Crystal & Symmetry & System & Method & Remark & Result & lab value \\
\hline
LuInN2 & R-3m & - & r2SCAN+rVV10 & - & formation energy per atom -1.1 eV atom⁻¹ & - \\
orthorhombic SnNbTa14 & Cmmm, no. 65 & - & r2SCAN & - & tantalum 5d occupation number per atom 4.0; normalized first moment of the occupied Ta 5d projected density of states about E_F -1.78 eV; niobium 4d occupation number per atom 4.4; normalized first moment of the occupied Nb 4d projected density of states about E_F -1.72 eV; tin 5s occupation number per atom 1.2; normalized first moment of the occupied Sn 5s projected density of states about E_F -8.71 eV & - \\
Mn2TiTe4 & C2/m & - & r2SCAN+SOC & - & local orbital moment on Ti with [0.41 0 1] as the spin quantisation axis -0.023 μ_B & - \\
β-Ga2O3/β-Ga1.75Al0.25O3 interface, strained to β-Ga1.75Al0.25O3 (001) & - & - & a dielectric-dependent hybrid+SOC & - & conduction band offset (β-Ga1.75Al0.25O3 relative to β-Ga2O3) 0.181 eV; computed band gap E_g of β-Ga2O3 5.102 eV; computed band gap E_g of β-Ga1.75Al0.25O3 5.297 eV & - \\
Ba2CaB6O12 & R-3c & at 300 K & r2SCAN & - & C_V 1.99 MJ/(m³ K) & - \\
rhombohedral Sc2CoO & R-3m, no. 166 & uniaxial strain ε = -3% along [0001] & PBEsol+DMFT & - & max. long-lived d moment (PM state) 0.238 μ_B; largest equal-time local magnetic moment of any d shell 1.421 μ_B; m*/m_band 1.268 & - \\
monoclinic C11H8BrN3O3 & P2_1, no. 4 & - & r2SCAN+rVV10 & - & nitrogen 2p occupation number per atom 3.1; N 2p-band center vs. VBM (occupied states) -5.37 eV; bromine 4p occupation number per atom 5.0; Br 4p-band center vs. VBM (occupied states) -2.31 eV & - \\
CdCl2 & R-3m & sheet, 2 layers & PBEsol+D3(BJ) & - & computed min. direct gap 3.777 eV & bulk CdCl2 (R-3m): band gap 6.4 eV (single crystal, near-normal-incidence reflectance) \\
hexagonal Sc5Sb3 & P6_3/mcm, no. 193 & - & r2SCAN & the magnetic order is undecided & maximum magnetic moment on an individual atom 0.36 μ_B; saturation magnetization 0.08 T; absolute spin polarisation at the Fermi level 1 %; FM stabilisation energy against the most favourable competing order 2 meV per magnetic atom & - \\
CaCu4O3 & Pc & - & r2SCAN & - & volume per atom 11 Å³ per atom & - \\
cubic lanthanum aluminate (110)/orthorhombic rhodium(III) oxide (010) heterostructure & - & - & r2SCAN+rVV10 with HSE06 band edges & - & valence band offset (LaAlO3 relative to Rh2O3) -1.61 eV; conduction band offset (LaAlO3 relative to Rh2O3) 0.70 eV & - \\
gallium arsenide/Al0.5In0.5As interface, strained to In0.375Al0.625As (001) & - & - & HSE06+SOC & - & conduction band offset (Al0.5In0.5As relative to GaAs) 0.242 eV; valence band offset (GaAs relative to Al0.5In0.5As) 0.370 eV; computed band gap E_g of GaAs 0.856 eV; computed band gap E_g of Al0.5In0.5As 1.47 eV & - \\
trigonal MoSc8B12O3 & P-3m1, no. 164 & spin-orbit: if heavy & r2SCAN & - & electrical resistivity of a square nanowire 8 nm wide at 300 K (r2SCAN, with any SOC correction) 52.5 μΩ-cm & - \\
monoclinic ZrCe2Sr3N6 & C2/m, no. 12 & - & r2SCAN & - & formation energy per atom -1.4 eV atom⁻¹ & - \\
C19H13ClO2 & P21 & - & r2SCAN+rVV10 & - & volume per atom 10 Å³ per atom & - \\
orthorhombic UTl3S4 & Cmmm, no. 65 & - & r2SCAN+rVV10 & - & stiffness matrix element C11 56.8 GPa; stiffness matrix element C12 27.8 GPa; stiffness matrix element C13 35.7 GPa; stiffness matrix element C22 56.7 GPa; stiffness matrix element C23 16.9 GPa; stiffness matrix element C33 73.2 GPa & - \\
Mn0.5Ni0.5MoO4 & P2/c, no. 13 & randomly substituted solid solution & r2SCAN+U & - & formation energy per atom -1.9 eV atom⁻¹ & - \\
rhombohedral AuPd4Mg2Sb & R-3m, no. 166 & - & r2SCAN & - & stiffness matrix element C11 191 GPa; stiffness matrix element C12 110 GPa; stiffness matrix element C13 84.2 GPa; stiffness matrix element C33 213 GPa; stiffness matrix element C44 19.0 GPa; stiffness matrix element C14 -28.2 GPa & - \\
NdAuSn & P63mc & (10-10) surface, ending in AuSn over 2 Nd & r2SCAN & - & surface relaxation Δz of the outer Au atoms (relative to the slab center, outward positive) -0.21 Å; surface relaxation Δz of the outer Sn atoms (relative to the slab center, outward positive) 0.08 Å & - \\
triclinic Bi2CaSiO6 & P-1, no. 2 & - & r2SCAN & - & volume per atom 15 Å³ per atom & - \\
orthorhombic Cu6BaGe2S8 & Pbcm, no. 57 & - & HSE06 & - & computed bandgap 2.1 eV & - \\
monoclinic PaGaBr6 & C2/m, no. 12 & - & r2SCAN+rVV10 shifted to the HSE06 gap & - & long-wavelength refractive index 2.08; high-frequency dielectric constant ε_∞ 4.32; real refractive index (589 nm) 2.22; long-wavelength birefringence 0.162; birefringence at 589 nm 0.246; threshold energy for direct absorption of 1 per micrometer 2.78 eV & - \\
monoclinic Fe2FrCl7 & Cm, no. 8 & - & r2SCAN+U & - & computed E_g^dir 2.77 eV & - \\
orthorhombic NpNaO4 & Cmmm, no. 65 & - & r2SCAN & - & electron effective mass along [001] 2.8 m₀; electron effective mass along b 39 m₀ & - \\